Q: What does r²SCAN give for NiAs-type MgSe?
A: The valence-band separation E_v1 − E_v2 is 0.00 eV.

Q: What does r²SCAN give for cesium magnesium scandium fluoride (CsMgScF6) (space group Imma, No. 74)?
A: The modulus of rigidity is 32.4 GPa, the elastic modulus is 80.1 GPa, the Poisson's coefficient ν is 0.24, the crystallographic density D_x is 3.57 g/cm^3, the B is 50.2 GPa and the universal elastic anisotropy index is 0.05.

Q: What does r²SCAN give for the Mg-Ag-Sn compound Mg2Ag3Sn (space group P2/m, No. 10)?
A: The DOS at the Fermi level (SOC included) is 0.22 per eV per atom.

Task: estimate the SevenNet-0 (machine-learned potential) result for ordered Mg0.2Hg0.8S0.4Se0.6 (space group R3m, No. 160) (-1.5% biaxial strain in the (0001) plane).
Answer: atomic volume 28.0 A^3/atom

Task: estimate the r²SCAN result for CaHf2Pt2 (space group I4/mmm).
Answer: DOS at the Fermi level (SOC included) 0.36 per eV per atom and E_coh (SOC) 5.83 eV/atom

Task: estimate the r²SCAN result for yttrium indium germanide (Y4InGe3) (space group Pmm2, No. 25).
Answer: elastic stiffness constant C11 143 GPa, elastic stiffness constant C12 63.3 GPa, elastic stiffness constant C13 27.4 GPa, elastic stiffness constant C22 137 GPa, elastic stiffness constant C23 38.4 GPa and elastic stiffness constant C33 171 GPa

Q: What does rev-vdW-DF2 give for Al6Se5S (space group P3m1, No. 156) (at 1.5 GPa)?
A: The average electron effective mass is 0.40 m_0.

Task: estimate the SevenNet-l3i5+D3(BJ) (machine-learned potential) result for gold aluminum titanium selenide (AuAlTiSe4) (space group I-4, No. 82).
Answer: Hill shear modulus 13.14 GPa, Hill-averaged Young's modulus 35.63 GPa, elastic stiffness coefficient c11 51.21 GPa, elastic stiffness coefficient c12 30.96 GPa, elastic stiffness coefficient c13 37.79 GPa and elastic stiffness coefficient c33 60.44 GPa

Task: estimate the r²SCAN result for strontium platinum zinc silicide (SrPtZnSi2) (space group I-4m2, No. 119).
Answer: imaginary part of the interband dielectric function at 3 eV 16 and imaginary part of the interband dielectric function at 5 eV 6.4

Q: What does r²SCAN give for the Hf-Co-Bi compound Hf3CoBi (space group P2_1/m, No. 11)?
A: The magnitude of the Bi quadrupole coupling constant is 161 MHz and the highest zero-field quadrupole resonance frequency of the Bi nuclei is 26.7 MHz.

Task: estimate the PET-OMat-S (machine-learned potential) result for In5Al2Sb7 (space group R3m).
Answer: elastic stiffness coefficient c44 15.95 GPa, polycrystalline Poisson's ratio ν (Hill average) 0.298, estimated Vickers hardness (empirical correlation) 2.761 GPa, longitudinal acoustic velocity (polycrystalline average) 3.540 km/s, transverse wave speed c_T in a polycrystalline solid 1.899 km/s and Debye temperature Θ_D from the average sound velocity 193.7 K

Q: What does r²SCAN give for strontium rhodium boride (SrRh2B2) (space group Fddd, No. 70)?
A: The energy below which phonons contribute half of the electrical resistivity at 77 K is 15 meV.

Task: estimate the r²SCAN result for the Cu-Ag-Au-Zn compound CuAgAuZn (space group I-4m2, No. 119).
Answer: η_Q(Zn) 0.00, magnitude of the Zn quadrupole coupling constant 0.450 MHz and highest zero-field quadrupole resonance frequency of the Zn nuclei 0.135 MHz

Task: estimate the r2SCAN+U result for strontium cobalt tantalum oxide (Sr4CoTaO8) (space group Cmmm, No. 65) (at 600 K).
Answer: κ_L along a in a single 100 nm grain 2.9 W/m·K, lattice thermal conductivity κ_L of an individual 100 nm crystallite along the b axis 2.3 W/m·K and c-axis lattice thermal conductivity of a single 100 nm grain 2.8 W/m·K

Q: What does r²SCAN give for the Ir-Cu compound IrCu (space group I4_1/amd, No. 141) (on the lattice of IrRh)?
A: The average nearest-neighbor distance ⟨d_NN⟩ is 2.701 Å and the average nearest-neighbor distance at the 12-coordinate Cu site is 2.701 Å.

Q: What does HSE give for electrons in Dy2O2(SO4) (space group C2/c)?
A: The Seebeck coefficient (1e+18 cm⁻³ doping, 900 K) is -660 uV/K, the Seebeck coefficient (1e+19 cm⁻³ doping, 900 K) is -462 uV/K, the Seebeck coefficient (1e+20 cm⁻³ doping, 900 K) is -268 uV/K and the Seebeck coefficient (1e+21 cm⁻³ doping, 900 K) is -97 uV/K.

Q: What does r²SCAN give for a neutral B vacancy in beta-FeB (space group Pnma) (B-rich)?
A: The E_f is 0.92 eV.

Q: What does r²SCAN give for PdSb2O6 (space group P-31m)?
A: The ⟨μ_spin(Pd)⟩ including induced moments is 1.93 μ_B.

Task: estimate the r2SCAN+U+rVV10 result for Na2Co(H2P2O7)2·4H2O (space group P2_1/m, No. 11).
Answer: pressure derivative of the band gap -9.9 meV/GPa, calculated V(dE_g/dV) 0.30 eV, calculated logarithmic volume derivative of the minimum direct bandgap 0.31 eV, volume scaling exponent of the magnetic moment 0.00 and B 30.2 GPa

Q: What does r2SCAN, against HSE06's band edges give for C_i in ordered Mg0.5Hg0.5SiAs2 (space group I-4, No. 82)?
A: The donor ionisation energy (E_C − E_D) is 0.92 eV, the acceptor level position above E_v is 1.31 eV and the deepest defect transition level, from the nearer of the VBM and CBM is 0.56 eV.

Q: What does HSE give for Pb2SnTi3O9 (space group Cmmm)?
A: The calculated smallest valence-to-conduction band gap at the same k-point is 2.393 eV and the median energy of optical transitions is 6.354 eV.

Q: What does HSE give for Ca16N8TeF7 (space group P-1, No. 2)?
A: The ΔH_f is -1.87 eV/atom.

Q: What does evGW0@PBEsol give for copper bismuth tungsten oxide (CuBiW2O8) (space group P1, No. 1)?
A: The calculated VBM–CBM gap is 2.53 eV.
Experimentally, it has a band gap of 1.8 eV (powder, UV-visible absorption).

Q: What does r2SCAN+rVV10 give for yttrium aluminum carbide (YAlC) (space group Cmcm, No. 63)?
A: The rms displacement of C along the a axis at 298 K is 0.062 Å, the rms displacement u_rms of C along [010] at T = 298 K is 0.078 Å and the rms thermal displacement of C atoms parallel to c at 298 K is 0.072 Å.